According to r2SCAN+rVV10, rhombohedral Sr<sub>2</sub>PH (space group R-3m, No. 166) has a net magnetization of 0.00 μ_B/atom.

At the PET-MAD-S 1.6 (machine-learned potential) level, hexagonal Nb<sub>2</sub>HfC (space group P6<sub>3</sub>/mmc, No. 194) (remark: without LO-TO splitting) shows a highest-frequency Γ mode without LO–TO splitting of 592 1/cm.

At the LDA level, hexagonal PbS (space group P6<sub>3</sub>/mmc, No. 194) shows an E − E<sub>rocksalt</sub> of 67.22 meV/atom.

According to PBEsol, trigonal LaCd<sub>2</sub>Ge<sub>2</sub> (space group P-3m1, No. 164) has an average DOS within approximately ±0.2 eV of the Fermi level of 0.477 states/eV per atom, a Voigt–Reuss–Hill shear modulus of 21.81 GPa, a modulus of elasticity (Hill average) of 58.91 GPa, a single-crystal elastic constant C11 of 110.6 GPa, a single-crystal elastic constant C12 of 43.33 GPa and a single-crystal elastic constant C13 of 47.30 GPa.

At the WC level, rock-salt CaSe (space group Fm-3m) shows a conduction-band effective mass of 0.37 mₑ.

According to r2SCAN+U, orthorhombic Li<sub>2</sub>CrO<sub>3</sub> (space group Cmc2<sub>1</sub>, No. 36) has a cell volume per atom of 10.6 Å³/atom.

According to PBEsol, trigonal ordered In<sub>0.5</sub>Ga<sub>0.5</sub>P (space group P3m1, No. 156) (uniaxially strained by +3.6% along [0001], zero transverse strain) has an average nearest-neighbour interatomic distance of 2.443 Å, a shortest center-to-vertex distance in the Ga coordination polyhedron of 2.411 Å and a maximum distance from Ga to its first-shell neighbors of 2.433 Å.

At the r2SCAN+rVV10 level, tetragonal Rb<sub>4</sub>TiTe<sub>4</sub> (space group I-42m, No. 121) shows a mass per unit volume of 3.07 g/cm^3 and an atomisation energy per atom of 3.06 eV per atom.

At the r2SCAN level, orthorhombic NaClO<sub>4</sub> (space group Cmcm, No. 63) shows a cell volume per atom of 13.2 Å³/atom. In experiments on it, the volume is 13.58 Å³/atom (diffraction).

At the r2SCAN+rVV10 level, tetragonal ZnIn<sub>2</sub>Te<sub>4</sub> (space group I-42m, No. 121) shows a mass per unit volume of 5.69 g/cm^3, an E<sub>hull</sub> (compound itself excluded from the hull) of -14 meV/atom and an atomisation energy per atom of 2.90 eV per atom. Measurements on ZnIn2Te4 (defect chalcopyrite, I-4) find a density of 5.83 g/cm³.

According to r2SCAN+rVV10, HgTl3Bi (space group R3m) has a mass per unit volume of 11.61 g/cm^3, an E<sub>hull</sub> (compound itself excluded from the hull) of 26 meV/atom, an atomisation energy per atom of 2.08 eV per atom and a DOS at E<sub>F</sub> of 0.42 per eV per atom.

According to PBEsol with the coupling to phonons, C11b Zr<sub>2</sub>Pd has a γ of 6.21 mJ/(mol K²).

According to PBE+D3(BJ), a freestanding sheet of monoclinic ordered WS<sub>1.25</sub>Se<sub>0.75</sub> (space group Cm, No. 8) (number of layers: 2) has an energy of cleavage of 0.61 J m-2.

At the r2SCAN level, tetragonal RhIrBe2 (space group I4/mmm) shows a net magnetization of 0.00 μ_B/atom.

According to r2SCAN, kesterite Cu<sub>2</sub>ZnSiTe<sub>4</sub> (temperature: 600, doping: 20) has a conductivity effective mass at an electron concentration of 10²⁰ cm⁻³ and 600 K of 0.39 mₑ, a best-axis power factor S²σ at optimal electron doping at 600 K for a relaxation time of 10 fs of 23.1 μW/(cm K²), a conductivity effective mass at a hole concentration of 10²⁰ cm⁻³ and 600 K of 0.50 mₑ, a p-type N<sub>v</sub>*K* at 600 K and a carrier density of 10²⁰ cm⁻³ of 5.2 and a peak thermoelectric power factor (PF) for holes along the most favourable axis at 600 K with a constant relaxation time of 10 fs of 43.9 μW/(cm K²).

At the r2SCAN level, cubic ZrV<sub>2</sub>Sn (space group Fm-3m, No. 225) shows a maximum atomic magnetic moment μ<sub>max</sub> of 2.60 μB, a saturation magnetic polarisation J<sub>s</sub> of 0.00 T and an energy advantage of parallel spin alignment over the best alternative arrangement of -653 meV per magnetic atom.

At the r2SCAN+rVV10 level, Sb3AsTe3 (space group R3m) shows a cell volume per atom of 30.5 Å³/atom.

At the r2SCAN's bands and phonons, by Fröhlich's formula level, tetragonal ZnInGaSe<sub>4</sub> (space group I-4, No. 82) shows a larger of the electron and hole Fröhlich coupling constants, using r2SCAN phonons of 0.90.

According to LDA, EuGe2-type CaSi<sub>2</sub> has an average DOS within approximately ±0.2 eV of the Fermi level of 0.182 states/eV per atom and a Fermi-surface average of v<sub>F</sub> of 6.521 10⁵ m/s.

According to r2SCAN, rhombohedral RbNb<sub>3</sub>Sn<sub>2</sub>Bi<sub>2</sub> (space group R-3m, No. 166) has a net magnetization of 0.00 μ_B/atom.

According to r2SCAN, monoclinic Li<sub>2</sub>LaSbTe<sub>4</sub> (space group C2, No. 5) has a formation enthalpy of -1.04 eV per atom.

At the r2SCAN level, orthorhombic NbWB<sub>2</sub> (space group Amm2, No. 38) shows a mass per unit volume of 11.44 g/cm^3, an E<sub>hull</sub> (compound itself excluded from the hull) of -16 meV/atom, an atomisation energy per atom of 7.33 eV per atom and a DOS at E<sub>F</sub> of 0.36 per eV per atom.

At the r2SCAN level, tetragonal ZrNi<sub>2</sub>Si<sub>2</sub> (space group I4/mmm, No. 139) shows an electrical resistivity at 300 K of 12.4 micro-ohm cm.

At the r2SCAN level, Na2SnOTe (space group Immm) shows a mass per unit volume of 4.07 g/cm^3, an E<sub>hull</sub> (compound itself excluded from the hull) of 198 meV/atom and an atomisation energy per atom of 3.16 eV per atom.